Cl1 Lu1 Mo1 O4 in P-1 by r2SCAN meta-GGA => Lu phonon band center 122 cm⁻¹, Mo phonon band center 304 cm⁻¹, O phonon band center 437 cm⁻¹, Cl phonon band center 172 cm⁻¹
rock salt MgO, vacancy–scandium complex (V_Mg–Sc_Mg) by r2SCAN meta-GGA => lowest energy found at a separation of 4.21 Å relative to the nearest-neighbor pair (charge state -1) 0.25 eV
δ-SrSiO3 by r2SCAN meta-GGA => hole polaron binding energy (Fröhlich model) 492 meV, electron Fröhlich polaron binding energy 149 meV
Fm-3m SrS (100)/F-43m CdS (100) interface, fit 2 by r2SCAN+rVV10 with HSE06 band edges => valence band step from CdS to SrS -0.0754 eV, conduction band step from CdS to SrS 1.23 eV
chalcopyrite CuGaS2 in I-42d, gallium on the sulfur site (Ga_S) by r2SCAN with HSE06 band edges => (+/0) thermodynamic transition level above the valence band edge 0.99 eV, (+/0) thermodynamic transition level below the conduction band edge 1.16 eV, (0/-) thermodynamic transition level above the valence band edge 1.59 eV, (0/-) thermodynamic transition level below the conduction band edge 0.56 eV
Cd2 Cu1 In1 Se4 in Cm, +2% isotropic strain within the (010) plane by HSE06 hybrid DFT => theoretical Eg^dir 0.562 eV [lab value: unstrained Cd2 Cu1 In1 Se4 (alloy, F-43m): band gap = 1.05 eV]
Fm-3m HoAs(100) on Pm-3m FeNi3(100) by r2SCAN+rVV10 => work of separation 2.59 J m⁻², closest atomic contact across the interface 2.33 Å, contact potential difference Φ(HoAs) − Φ(FeNi3) -0.82 eV
Ge3 La3 Pt8 in C2/m by r2SCAN meta-GGA => avg. Bader charge (La) 1.70 e, avg. Bader charge (Pt) -0.82 e, avg. Bader charge (Ge) 0.48 e
Ba2 Cu2 O13 P2 Te2 in C2/c, absolute temperature 300 K by r2SCAN meta-GGA => lattice component of thermal conductivity (κl) 1.3 W m⁻¹ K⁻¹, lattice thermal conductivity κl in the absence of isotopic disorder 1.3 W m⁻¹ K⁻¹, lattice thermal conductivity at a crystallite size of 100 nm 1.2 W m⁻¹ K⁻¹, lattice heat diffusivity 0.59 mm²/s, isochoric heat capacity per unit volume 2.17 MJ/(m³ K), heat-capacity-weighted anharmonic phonon linewidth as a percentage of frequency 3.7
Al3 Ge2 O14 Sb1 Sr3 in P321 by r2SCAN meta-GGA => DOS effective mass md* of the conduction band 0.44 m_e, conduction-band effective DOS at 300 K 7.4e+18 cm^-3, energy of the next conduction band above the lowest one 2.15 eV, hole effective mass mh* 5.7 m_e, effective hole mass for density of states calculations 8.9 m_e, effective valence band density of states (300 K) 6.6e+20 cm^-3
4H-SiC covered by a-Lu0.9Si0.1O1.55 by r2SCAN with hybrid band edges (remark: a learned potential made the glass) => valence band discontinuity (barrier for holes) 2.215 eV
Hf3 La2 O9 in I23 by vdW-DF-cx (remark: doubtful: it includes the strain energy of another functional's geometry) => E_f -3.60 eV atom⁻¹
Fe1 Hf8 Sb5 Ti2 in I422 by r2SCAN + spin-orbit coupling => magnetocrystalline anisotropy coefficient -1.16 MJ/m³, magnetic anisotropy energy (MAE) -2.3 meV per magnetic atom, spin magnetisation 0.07 T
Ir1 S3 Sc1 in R-3 by r2SCAN meta-GGA => net magnetic moment μ 0.00 μB per atom
brackebuschite (Pb2MnV2O8(OH)) by r2SCAN+U => effective valence band density of states (300 K) 2.6e+20 cm^-3, splitting between the top valence band and the next same-spin band 0.32 eV, energy separation between the spin-up and spin-down valence-band maxima 0.66 eV
a-Si43C36H21 (2.448 g/cc) by r2SCAN+rVV10 (remark: a learned potential made the glass; this method failed its lab check; its conductivities tend to be low) => κAF(600 K) 1.21 W m⁻¹ K⁻¹
As1 Ni5 Sc1 in P4/mmm by r2SCAN meta-GGA => unscreened intraband plasma energy 2.67 eV, lowest of the three principal unscreened plasma energies 2.50 eV, lowest plasmon frequency 12.19 eV, localized surface plasmon resonance quality factor −ε1/ε2 at 633 nm 0.34, solar absorptance αs (opaque) 40 %, visible light transmittance of a 10 nm film 21 %
Br6 Ca1 In1 Na1 in P-31c by r2SCAN+rVV10 => principal EFG component Vzz at the Na site -0.036 ×10²¹ V/m², asymmetry parameter η of the Na EFG tensor 0.00, absolute value of the nuclear quadrupole coupling constant of sodium 0.090 MHz, highest ν_NQR(Na) 0.045 MHz, principal EFG component Vzz at the Ca site 0.59 ×10²¹ V/m², asymmetry parameter η of the Ca EFG tensor 0.00
Cl4 Fr1 Sb1 in C2/m by r2SCAN+rVV10 => convex hull distance ΔE_hull 11 meV per atom, mass density 4.33 g/cm³, formation enthalpy with spin-orbit coupling -1.545 eV atom⁻¹
Ca2Ag5Au4 in Fmmm by r2SCAN meta-GGA => unscreened intraband plasma energy 5.15 eV, lowest of the three principal unscreened plasma energies 4.31 eV, lowest plasmon frequency 7.59 eV, localized surface plasmon resonance quality factor −ε1/ε2 at 633 nm 1.1, solar absorptance αs (opaque) 31 %, visible light transmittance of a 10 nm film 41 %
ZrO2, Ag migration by the interstitial mechanism, monoclinic, charge +2, unpaired electrons: 1 by HSE06 hybrid DFT (remark: this method missed its lab check) => migration energy for three-dimensional diffusion 2.56 eV
Cu2 Rb1 S4 V1 in Ama2 by r2SCAN with HSE06 band edges (remark: only lower bounds) => n-type doping limit below the CBM -0.08 eV
As4 Ca1 Ru6 in P-6m2 by r2SCAN meta-GGA => real part of the relative permittivity at 633 nm 1.2, ε″(633 nm) 21
Ir1 Si3 Sm1 in I4mm, free holes by HSE06 hybrid DFT => S (300 K, doping 1e+18 cm⁻³) 4 uV/K, S (300 K, doping 1e+19 cm⁻³) 4 uV/K, S (300 K, doping 1e+20 cm⁻³) 4 uV/K, S (300 K, doping 1e+21 cm⁻³) 3 uV/K